Calculated properties

| formula | symmetry | theory | result | experiment |
|---|---|---|---|---|
| claudetite II (arsenic trioxide) | P21/c, #14 | r²SCAN+rVV10 | shear modulus 14.0 GPa; Young's modulus 34.4 GPa; Poisson ratio 0.23; density 4.11 g/cm³; hydrostatic bulk modulus 18.4 GPa; universal anisotropy index 1.4 | density 4020 kg/m³ (monoclinic (claudetite II)), bulk modulus 21 GPa (synchrotron powder diffraction in helium to 30 GPa); As2O3 (amorphous): shear modulus 4.5 GPa, Young's modulus 11.9 GPa, Poisson's ratio 0.32 |
| WTiSi | P-62m, #189 | r²SCAN | shear modulus 94 GPa; Young's modulus 246 GPa | - |
| SnSbP2 | R-3m, #166 | r²SCAN | shear modulus 42.2 GPa; Young's modulus 108 GPa; Poisson ratio 0.28; density 5.77 g/cm³; hydrostatic bulk modulus 79.9 GPa; universal anisotropy index 0.80 | - |
| Mn5As4 | I4/m, #87 | r²SCAN | shear modulus 27.7 GPa; Young's modulus 68.4 GPa; Poisson ratio 0.24; density 5.90 g/cm³; hydrostatic bulk modulus 42.8 GPa; universal anisotropy index 1.1 | - |
| Ga3Co4Hf | P4/mmm, #123 | r²SCAN | shear modulus 94.0 GPa; Young's modulus 238 GPa; Poisson ratio 0.26; density 10.2 g/cm³; hydrostatic bulk modulus 168 GPa; universal anisotropy index 0.24 | - |
| Au3PdZr2 | P4mm, #99 | r²SCAN | shear modulus 57.3 GPa; Young's modulus 154 GPa; Poisson ratio 0.34; density 13.3 g/cm³; hydrostatic bulk modulus 164 GPa; universal anisotropy index 2.1 | - |
| Pd2InAl | P63/mmc | r²SCAN | shear modulus 48 GPa; Young's modulus 128 GPa | - |
| Sc2BaTe4 | Pnma, #62 | r²SCAN+rVV10 | shear modulus 27 GPa; Young's modulus 68 GPa | - |
| vanadium dioxide (VO2) | P1, #1 | r²SCAN+U | shear modulus 85.9 GPa; Young's modulus 218 GPa; Poisson ratio 0.27; density 4.52 g/cm³; hydrostatic bulk modulus 152 GPa; universal anisotropy index 0.22 | VO2 (P21/c): density 4.65 g/cm³ (specific gravity); VO2 (monoclinic M1, P21/c): bulk modulus 194 GPa (single crystal, 300 K, single-crystal XRD equation of state) |
| magnesium orthosilicate (Mg2SiO4) | P-3m1, #164 | r²SCAN | shear modulus 74 GPa; Young's modulus 186 GPa | Mg2SiO4 (forsterite, Pnma): Young's modulus 201.39 GPa; Mg2SiO4 (gamma): shear modulus 119 GPa |
| CoYSr3O6 | R-3c, #167 | r²SCAN+U | shear modulus 73.9 GPa; Young's modulus 185 GPa; Poisson ratio 0.25; density 5.58 g/cm³; hydrostatic bulk modulus 121 GPa; universal anisotropy index 0.25 | - |
| AlSiSe | R-3m, #166 | r²SCAN+D4 | shear modulus 23 GPa; Young's modulus 57 GPa | - |
| Na3B3O7H2 | Pnma, #62 | r²SCAN | shear modulus 23.3 GPa; Young's modulus 61.3 GPa; Poisson ratio 0.32; density 2.38 g/cm³; hydrostatic bulk modulus 53.8 GPa; universal anisotropy index 2.1 | - |
| GaNb5Sb2 | I4/mcm, #140 | r²SCAN | shear modulus 94 GPa; Young's modulus 239 GPa | - |
| FeMoF6 | P2/c | r²SCAN+U | shear modulus 28 GPa; Young's modulus 71 GPa | - |
| Ag2MgY2 | P4/mbm, #127 | r²SCAN | shear modulus 13.2 GPa; Young's modulus 37.2 GPa; Poisson ratio 0.40; density 5.70 g/cm³; hydrostatic bulk modulus 64.0 GPa; universal anisotropy index 0.32 | - |
| anti-NiAs-type niobium nitride | - | r²SCAN | shear modulus 212 GPa; Young's modulus 525 GPa | NbN (hexagonal epsilon-NbN, P63/mmc): shear modulus 200.5 GPa (ceramic, 300 K, ultrasonic interferometry); NbN (hexagonal): Young's modulus 480 GPa |
| Al2GeTe | Pmc21, #26 | r²SCAN+rVV10 | shear modulus 32 GPa; Young's modulus 80 GPa | - |
| CoAl3 | P63/mmc | r²SCAN | shear modulus 80.3 GPa; Young's modulus 202 GPa; Poisson ratio 0.26; density 4.22 g/cm³; hydrostatic bulk modulus 140 GPa; universal anisotropy index 0.46 | - |
| VTi3C2 | Imma, #74 | r²SCAN | shear modulus 123 GPa; Young's modulus 306 GPa; Poisson ratio 0.24; density 4.81 g/cm³; hydrostatic bulk modulus 199 GPa; universal anisotropy index 0.25 | - |
| BaPt5Ge2 | Immm | r²SCAN | shear modulus 57 GPa; Young's modulus 150 GPa | - |
| AlNi6Nb | P63/mmc, #194 | r²SCAN | shear modulus 103 GPa | - |
| IrNiLaCa | Amm2, #38 | r²SCAN | shear modulus 25.5 GPa; Young's modulus 66.2 GPa; Poisson ratio 0.30; density 7.75 g/cm³; hydrostatic bulk modulus 54.3 GPa; universal anisotropy index 0.35 | - |
| Ga3RuNi2Sc3 | P-62m, #189 | r²SCAN | shear modulus 48.4 GPa; Young's modulus 129 GPa; Poisson ratio 0.33; density 6.60 g/cm³; hydrostatic bulk modulus 124 GPa; universal anisotropy index 0.13 | - |
| Zr4GaGe7 | Pmm2 | r²SCAN | shear modulus 83 GPa; Young's modulus 201 GPa | - |
| Cr2F5 | C2/c | r²SCAN+U | shear modulus 33 GPa; Young's modulus 81 GPa | - |
| NbTaC2 | R3m, #160 | r²SCAN | shear modulus 214 GPa; Young's modulus 523 GPa; Poisson ratio 0.22; density 10.9 g/cm³; hydrostatic bulk modulus 314 GPa; universal anisotropy index 0.04 | - |
| InAsTe3 | P21/m, #11 | r²SCAN+rVV10 | shear modulus 17 GPa; Young's modulus 43 GPa | - |
| Y2Se2S | Cmcm, #63 | r²SCAN | shear modulus 34.6 GPa; Young's modulus 89.9 GPa; Poisson ratio 0.30; density 4.94 g/cm³; hydrostatic bulk modulus 74.2 GPa; universal anisotropy index 0.48 | - |
| Rh2CoTe6 | C2/m, #12 | r²SCAN+rVV10 | shear modulus 22.4 GPa; Young's modulus 59.3 GPa; Poisson ratio 0.32; density 8.07 g/cm³; hydrostatic bulk modulus 50.5 GPa; universal anisotropy index 1.7 | - |
| Ir6CoCr | P-6m2, #187 | r²SCAN | shear modulus 158 GPa; Young's modulus 405 GPa; Poisson ratio 0.28; density 19.2 g/cm³; hydrostatic bulk modulus 311 GPa; universal anisotropy index 0.27 | - |
| GaK7SbP | C2/m, #12 | r²SCAN | shear modulus 3 GPa; Young's modulus 7 GPa | - |